First-principles data

crystal; space group; system; measured; functional; remark; result
Bi₂MnTe₄; R-3m; -; ordered moment 4.04 μB (for Mn, 10 K, neutron powder diffraction); vdW-DF-cx; -; μ_spin(Mn) 4.21 Bohr magnetons
Ba₂Ag₄Zn₃Ga; P-4m2; neutral silver vacancy (V_Ag) (site 1 of 3), 30-atom cell, from the pure elements; -; PET-OMAD-S (machine-learned potential); -; formation enthalpy 0.56 eV
ordered In₁.₅Al₀.₅O₃; R-3; nitrogen substitutional on oxygen (N_O), site 18f at 0.02 0.2 0.4; -; r2SCAN with HSE06 band edges; -; emission linewidth at room temperature for hole capture by the -1 charge state 0.55 eV
K₃BaI₄; P6₃/mmc; -; -; HSE; -; theoretical band-gap energy 0.36 eV
MnIn(PO₄)₂; C2/m; -; -; r2SCAN+U; -; "max. atomic moment 3.30 Bohr magnetons; μ_0M_s 0.00 T; energy by which FM order is favored over the best competing order -2 meV per magnetic atom"
Ba₂InO₃F; P4/nmm; potassium substitutional on barium (K_Ba), site 2c at 0.25 0.25 0.38; -; r2SCAN with HSE06 band edges; further charges may be stable; emission linewidth at room temperature for electron capture by the 0 charge state 0.57 eV
La₂Rh₃Si₅; Ibam; -; -; r²SCAN; -; "mean Bader atomic volume of lanthanum 19.8 Å3; mean Bader atomic volume of rhodium 19.7 Å3; mean Bader atomic volume of silicon 15.3 Å3"
FeNiAu₂; P4mm; -; -; PET-OMat-S (machine-learned potential); -; incompressibility 145 GPa